Calculated properties

| crystal | space group | case | theory | remark | result | experiment |
|---|---|---|---|---|---|---|
| Rh2SbSn | #31 | - | r2SCAN | - | nearest neighbours (Rh–Sb) 2.60 Å; nearest neighbours (Rh–Sn) 2.63 Å | - |
| AgPd2Sr2 | #71 | - | HSE03 | without LO-TO splitting | highest zone-center phonon 148 cm⁻¹ | - |
| CoH6Pt | #148 | - | HSE06 | - | magnetic moment 0.12 μB per atom | - |
| Au3InSc4 | #166 | ε_biax = -1% in the (10-10) plane | PET-OMat-S (machine-learned potential) | - | lowest optical phonon at the zone centre (negative if imaginary) 11.84 cm⁻¹ | - |
| Cu2Li3O6Pt | #12 | - | r2SCAN | - | states at Fermi level with spin-orbit coupling 0.35 per eV per atom; cohesive energy with spin-orbit coupling 4.16 eV/atom | - |
| NiPZr | #194 | - | r2SCAN | - | unscreened plasma energy of free electrons 4.20 eV; least unscreened plasma energy over polarisations 3.93 eV; lowest plasmon 17.65 eV; sunlight absorbed by an opaque piece 52 %; daylight through a 10 nm film 31 %; width of hyperbolic range 0.00 eV | - |
| Ir4NiOsSb6Ta3Y3 | #25 | - | r2SCAN with the gap of HSE06, with independent particles | - | film's extinction coefficient k at 365 nm 2.53; film's refractive index n at 365 nm 3.85 | - |
| InRbTe2 | #15 | - | HSE06 | - | calculated least direct gap 2.21 eV | - |
| β-BFe | - | - | r2SCAN | - | largest atomic moment 2.19 μB; magnetisation 0.00 T; size of the spin polarisation at Fermi level 0.00 %; lead of parallel spins over the best other order -11 meV per magnetic atom | ordered moment = 1.1 μB (for Fe, 4 K, magnetisation), saturation moment per atom = 0.56 μB (extrapolated to 0 K) |
| Br2O2SmY | #99 | - | r2SCAN+rVV10 | - | nearest neighbours (Y–O) 2.23 Å; nearest neighbours (Sm–O) 2.28 Å; nearest neighbours (Sm–Br) 3.17 Å; nearest neighbours (Y–Br) 3.19 Å | - |
| Mn5GaS8 | F-43m | - | r2SCAN | - | magnetic moment 0.86 μB per atom | - |
| LaO3Rh | #62 | La_{Rh} | HSE06 | - | transition level above valence band (+1/0) 0.41 eV; transition level below conduction band (+1/0) 1.72 eV | - |
| Hf3Ni2Pd | #123 | - | PBEsol | - | density of states within about 0.2 eV of the Fermi level 0.954 states/eV per atom; shear modulus (Hill average) 36.63 GPa; Young's modulus (Hill average) 102.3 GPa; elastic constant C11 195.5 GPa; elastic constant C12 141.5 GPa; elastic constant C13 150.8 GPa | - |
| AgTi3 | #223 | - | r2SCAN | - | field gradient Vzz (Ti) 3.54 ×10²¹ V/m²; field gradient's asymmetry (Ti) 0.12; quadrupole coupling size (Ti) 21.1 MHz; highest NQR line (Ti) 4.52 MHz; field gradient Vzz (Ag) 0.42 ×10²¹ V/m²; field gradient's asymmetry (Ag) 0.00 | - |
| BeHgSe3Zn | #8 | - | PBEsol | - | hole mass (harmonic mean over directions) 0.225 m_e | - |
| GeRh3 | #140 | - | r2SCAN | metallic, and in good metals electrons carry most of the heat | bulk over shear modulus 3.01; longitudinal sound speed 5.50 km/s; transverse sound speed 2.64 km/s; mean sound speed 2.97 km/s; Debye temperature 367 K; minimum lattice thermal conductivity 1.0 W/(m K) | - |
| AlIrRuTa | #160 | - | HSE06 | - | volume 14.7 Å³ per atom | - |
| NiO6Ta2 | #150 | - | r2SCAN+U | - | rms displacement at 298 K (Ni, c) 0.069 Å; rms displacement at 298 K (Ni, perpendicular to c) 0.060 Å; rms displacement at 298 K (Ta, c) 0.052 Å; rms displacement at 298 K (Ta, perpendicular to c) 0.055 Å; rms displacement at 298 K (O, c) 0.070 Å; rms displacement at 298 K (O, perpendicular to c) 0.069 Å | - |
| AuBi3Cu2Mg6 | #71 | - | HSE06 | - | volume 22.3 Å³ per atom | - |
| K2RhCl2F4 | I4/mmm | - | r2SCAN | - | hole mass (in the ab plane) 3.6 m_e; hole mass (along c) 2.3 m_e | - |
| BiLi5O8Si2 | #5 | - | r2SCAN | - | electron effective mass 1.10 electron masses | - |
| L12 Al3Mg | - | spin-orbit: if heavy | r2SCAN | - | logarithmic mean energy of the phonons that couple 25.1 meV; London penetration depth without defects in r2SCAN, with any correction for spin-orbit coupling 24 nm; coherence length without defects in r2SCAN, with any correction for spin-orbit coupling 3773 nm; product of λ and the phonons' mean square energy in r2SCAN, with any correction for spin-orbit coupling 301 meV² | - |
| Cu4Al | P21/m | - | r2SCAN | - | absorption of a small sphere in water (400 to 700 nm) 28 μm²/μm³; absorption of a small sphere in water (700 to 1350 nm) 1.8 μm²/μm³ | - |
| AgCuHgS4Si | #82 | N_{S} | r2SCAN with HSE06 band edges | further charges may be stable | unpaired electrons (charge 0) 1; unpaired electrons (charge -1) 0.00 | - |